First-principles data

Q: What does r2SCAN meta-GGA give for Mg4SiGe3N8 (No. 1)?
A: The static dielectric constant κ is 9.

Q: What does r2SCAN meta-GGA give for NbO2F (No. 9)?
A: The static dielectric constant κ is 50.
When NbO2F (alloy, Pm-3m) is measured, the static permittivity is 80 (film, impedance analyser).

Task: estimate the r2SCAN and r2SCAN+rVV10 result for YBi3S6 (No. 11).
Answer: static dielectric constant κ 34

Task: estimate the DFT (PBEsol) result for GaAl4N5 (No. 82) (+1% uniaxial strain along [110]).
Answer: static dielectric constant κ 9